Simulation summary

Task: estimate the PBEsol, harmonic result for C2CoNaO6 in R-3, No. 148.
Answer: ratio of upper to lower edge frequency of the lowest phonon band gap (PBEsol, 1 if no gap) 1.42, PBEsol zero-point energy 107.6 meV per atom and harmonic lattice entropy at 298 K from PBEsol phonons 137 J/(mol K)

Task: estimate the PBEsol result for hcp magnesium (Mg) in P6_3/mmc, No. 194.
Answer: minimum optical phonon frequency ω_min at the Γ point (imaginary modes negative) 130.9 cm-1, average linear CTE at 300 K 22.56 10⁻⁶/K, α⊥c(300 K) 23.31 10⁻⁶/K, linear thermal expansion coefficient parallel to the c axis at 300 K 21.07 10⁻⁶/K, Grüneisen coefficient at a temperature of 300 K 1.471 and Cp at 300 K 24.45 J/(mol K)
As measured, it has a linear thermal expansion coefficient of 25.2 10⁻⁶/K (293 K, 99.8% pure), a linear thermal expansion coefficient of 27.1 10⁻⁶/K (in the basal plane, 293 K), a linear thermal expansion coefficient of 27 10⁻⁶/K (along c, 293 K), a Grüneisen parameter of 1.48 and a heat capacity of 24.62 J/(mol K) (hcp, 293 K).

Q: What does PBEsol give for PbSnSe2 in R-3m?
A: The minimum optical phonon frequency ω_min at the Γ point (imaginary modes negative) is 44.07 cm-1, the average linear CTE at 300 K is 19.16 10⁻⁶/K, the Grüneisen coefficient at a temperature of 300 K is 2.115, the Cp at 300 K is 101.72 J/(mol K) and the entropy at 298.15 K is 194.56 J/(mol K).

Task: estimate the PBEsol, quasi-harmonic to first order, at constant pressure, with the electrons' part, if any result for NdIrSi3 in I4mm.
Answer: Cp at 300 K (PBEsol) 114.0 J/(mol K)

Task: estimate the LDA result for ZrCO4 in I41/amd.
Answer: entropy at 298.15 K 68.52 J/(mol K)

Task: estimate the PBEsol result for pyrite FeS2 in Pa-3 (at 20 GPa).
Answer: minimum optical phonon frequency ω_min at the Γ point (imaginary modes negative) 242.0 cm-1, average linear CTE at 300 K 4.373 10⁻⁶/K, Grüneisen coefficient at a temperature of 300 K 1.323, Cp at 300 K 56.85 J/(mol K) and entropy at 298.15 K 42.48 J/(mol K)
Measurements on FeS2 (Pa-3) at ambient pressure find a Grüneisen parameter of 1.47 (derived from expansion, compressibility and heat capacity). Measurements on FeS2 (pyrite, Pa-3) at ambient pressure find a linear thermal expansion coefficient of 9.25 10⁻⁶/K and a heat capacity of 61.74 J/(mol K) (powder, 293.71 K). Measurements on FeS2 (β, cubic, Pa-3) at ambient pressure find a standard entropy of 53 J/(mol K).

Q: What does PBE give for KF in Fm-3m?
A: The average linear CTE at 300 K is 36.23 10⁻⁶/K, the Grüneisen coefficient at a temperature of 300 K is 1.627, the Cp at 300 K is 50.00 J/(mol K) and the entropy at 298.15 K is 69.10 J/(mol K).
Measurements on KF (Fm-3m) find a linear thermal expansion coefficient of 31.4 10⁻⁶/K (300 K), a Grüneisen parameter of 1.52 (NaCl structure, from thermal data), a heat capacity of 49 J/(mol K) (300 K) and a standard entropy of 66.57 J/(mol K) (298 K).

Q: What does self-consistent phonons (a learned potential corrected by r2SCAN+rVV10, on DFT's structure as the potential relaxed it when warm) give for Cs2KAs in P63/mmc?
A: The SCPH stabilisation temperature with a machine-learned force field corrected to the r2SCAN level is 0.0 K, the static-limit frequency of the lowest-lying mode that doubles the unit cell, from SCPH at 600 K with a machine-learned potential corrected to the r2SCAN level is 18 cm-1, the static SCPH frequency of the lowest zone-center optical mode at 600 K using an r2SCAN-corrected MLIP is 35 cm-1, the lowest static mode wavenumber in the superlattice at 600 K from SCPH using an r2SCAN-corrected machine-learned force field is 17 cm-1, the SCPH phonon entropy Sph(600 K) from an ML potential with an r²SCAN correction is 287.6 J/(mol K) and the vibrational free energy at 600 K from SCPH with an r2SCAN-corrected potential is -290.9 meV per atom.

Task: estimate the PET-OMAD-S (machine-learned potential) result for Br3Cu4I in P-43m, No. 215.
Answer: average linear CTE at 300 K 12.84 10⁻⁶/K, Grüneisen coefficient at a temperature of 300 K 1.149, Cp at 300 K 196.32 J/(mol K) and entropy at 298.15 K 357.68 J/(mol K)

Task: estimate the PBEsol result for ScAl3N4 in Pm-3m.
Answer: average linear CTE at 300 K 8.866 10⁻⁶/K, Grüneisen coefficient at a temperature of 300 K 1.998, Cp at 300 K 144.16 J/(mol K) and entropy at 298.15 K 106.88 J/(mol K)

Task: estimate the PBEsol result for Al2OsRu in P4/mmm, No. 123.
Answer: average linear CTE at 300 K 7.585 10⁻⁶/K, Grüneisen coefficient at a temperature of 300 K 1.918, Cp at 300 K 91.76 J/(mol K) and entropy at 298.15 K 106.32 J/(mol K)

Q: What does PBEsol, quasi-harmonic to first order, at constant pressure, with the electrons' part, if any give for N4NbZn3 in P-43m, No. 215?
A: The Cp at 300 K (PBEsol) is 161.6 J/(mol K).

Q: What does PBEsol give for MgSe2Zn in R3m, No. 160?
A: The minimum optical phonon frequency ω_min at the Γ point (imaginary modes negative) is 50.71 cm-1, the mean clamped-ion dielectric constant is 6.006, the average linear CTE at 300 K is 6.202 10⁻⁶/K, the Grüneisen coefficient at a temperature of 300 K is 0.644, the Cp at 300 K is 93.52 J/(mol K) and the entropy at 298.15 K is 138.64 J/(mol K).

Q: What does PET-OMAD-S (machine-learned potential) give for fcc lead (Pb)?
A: The average linear CTE at 300 K is 31.65 10⁻⁶/K, the Grüneisen coefficient at a temperature of 300 K is 2.692, the Cp at 300 K is 26.75 J/(mol K) and the entropy at 298.15 K is 65.15 J/(mol K).
In experiments on it, the linear thermal expansion coefficient is 29 10⁻⁶/K (fcc, 273 to 373 K), the Grüneisen parameter is 2.73 (293 K, from expansion), the heat capacity is 26.9 J/(mol K) (fcc, 293 K) and the standard entropy is 64.81 J/(mol K) (298.15 K).

Task: estimate the PBEsol, quasi-harmonic to first order, at constant pressure result for SrCd2Si2 in I4/mmm.
Answer: Cp at 300 K (PBEsol) 122.0 J/(mol K)

Task: estimate the PBEsol result for YAu2 in I4/mmm.
Answer: entropy at 298.15 K 136.29 J/(mol K)